| compound | theory | remark | directionally averaged hole effective mass (harmonic mean) [mₑ] | experiment |
|---|---|---|---|---|
| half-Heusler titanium cobalt antimonide | WC | doubtful | 0.759 | hole mass = 1.9 m_e (half-Heusler C1b, single crystal, heavy holes, ARPES) |